Calculated properties

In the lab, ZrMn2 (P63/mmc) shows a formation enthalpy of -66.6 kJ/mol (high-temperature drop calorimetry). PBEsol gives ZrMn2 Laves phase an enthalpy of formation of -0.23 eV atom⁻¹.

HSE06 predicts that barium zinc fluoride (I-42m) has a magnetic moment of 0.00 μ_B/atom.

r2SCAN+U+rVV10 predicts that TlCrO3 (R3c) has an enthalpy of formation of -1.62 eV atom⁻¹.

LDA predicts that Cs3RbCl4 (Pm-3m) has a mixing energy relative to RbCl and CsCl in the Fm-3m structure of 9.922 meV per atom.